With GGA-PBEsol, we obtain for MnCsTe₂ in I4̄m2 (compare: mixture) a volume V from the PBE functional revised for solids (PBEsol) of 35.10 Å³/atom, an energy of formation ΔEf (GGA-PBEsol) of -0.373 eV/atom and a PBEsol max. site moment of 3.70 μB.
Calculations on WNa₂O₄ in Fd3̄m (compare: elements) with GGA-PBEsol yield a volume V from the PBE functional revised for solids (PBEsol) of 13.49 Å³/atom and an energy of formation ΔEf (GGA-PBEsol) of -2.172 eV/atom. In the lab, it shows a volume of 13.59 Å³/atom (298 K, diffraction) and a formation enthalpy of -369 kcal/mol, or -2.29 eV/atom (298 K).
Calculations on Sn₃Hf₇O₂₀ in Pc (compare: mixture) with GGA-PBEsol yield a volume V from the PBE functional revised for solids (PBEsol) of 11.59 Å³/atom and an energy of formation ΔEf (GGA-PBEsol) of -2.980 eV/atom.
Calculations on L12 Pt₃Sc (compare: mixture) with GGA-PBEsol yield a volume V from the PBE functional revised for solids (PBEsol) of 15.43 Å³/atom and an energy of formation ΔEf (GGA-PBEsol) of -1.066 eV/atom. As measured, it has a volume of 15.50 Å³/atom (diffraction) and a formation enthalpy of -380 kJ/mol.
Calculations on UY₂Ba₃O₉ in P6₃/mmc (compare: mixture) with GGA-PBEsol yield a volume V from the PBE functional revised for solids (PBEsol) of 16.77 Å³/atom and an energy of formation ΔEf (GGA-PBEsol) of -3.214 eV/atom.
Calculations on VTiC₂ in I4₁/amd (compare: mixture) with GGA-PBEsol yield a volume V from the PBE functional revised for solids (PBEsol) of 9.27 Å³/atom and an energy of formation ΔEf (GGA-PBEsol) of -0.717 eV/atom.
With GGA-PBEsol, we obtain for CaAl2S4 in I-4 (compare: structure) a volume V from the PBE functional revised for solids (PBEsol) of 22.01 Å³/atom and an energy of formation ΔEf (GGA-PBEsol) of -1.380 eV/atom.
Calculations on PtCu3 in Pm-3m (compare: elements) with GGA-PBEsol yield a volume V from the PBE functional revised for solids (PBEsol) of 12.33 Å³/atom and an energy of formation ΔEf (GGA-PBEsol) of -0.129 eV/atom. Measurements on it find a formation enthalpy of -43.2 kJ/mol.
Calculations on Co₁₂BaB₆ in R3̄m (compare: mixture) with GGA-PBEsol yield a volume V from the PBE functional revised for solids (PBEsol) of 9.95 Å³/atom, an energy of formation ΔEf (GGA-PBEsol) of -0.289 eV/atom and a PBEsol max. site moment of 0.81 μB.
With GGA-PBEsol, we obtain for LaAuAl in Imm2 (compare: elements) a volume V from the PBE functional revised for solids (PBEsol) of 22.75 Å³/atom and an energy of formation ΔEf (GGA-PBEsol) of -0.747 eV/atom.
Calculations on CaY2C6 in C2/m (compare: mixture) with GGA-PBEsol yield a volume V from the PBE functional revised for solids (PBEsol) of 13.85 Å³/atom and an energy of formation ΔEf (GGA-PBEsol) of -0.126 eV/atom.
Calculations on V₄C₂N in P4₁22 (compare: mixture) with GGA-PBEsol yield a volume V from the PBE functional revised for solids (PBEsol) of 9.66 Å³/atom and an energy of formation ΔEf (GGA-PBEsol) of -0.814 eV/atom.
With GGA-PBEsol, we obtain for Al₃B₂P₅O₂₀ in I4̄ (compare: mixture) a volume V from the PBE functional revised for solids (PBEsol) of 12.95 Å³/atom and an energy of formation ΔEf (GGA-PBEsol) of -2.540 eV/atom.
Calculations on BiPtLi₂ in F4̄3m (compare: mixture) with GGA-PBEsol yield a volume V from the PBE functional revised for solids (PBEsol) of 16.95 Å³/atom and an energy of formation ΔEf (GGA-PBEsol) of -0.523 eV/atom.
With GGA-PBEsol, we obtain for Be₅ZnN₄ in P3m1 (compare: mixture) a volume V from the PBE functional revised for solids (PBEsol) of 7.45 Å³/atom and an energy of formation ΔEf (GGA-PBEsol) of -0.904 eV/atom.
With GGA-PBEsol, we obtain for CaB2O4 in Pbcn (compare: structure) a volume V from the PBE functional revised for solids (PBEsol) of 10.93 Å³/atom and an energy of formation ΔEf (GGA-PBEsol) of -2.760 eV/atom. In experiments on it, the volume is 10.98 Å³/atom (diffraction) and the formation enthalpy is -3.0071 eV/atom (298 K).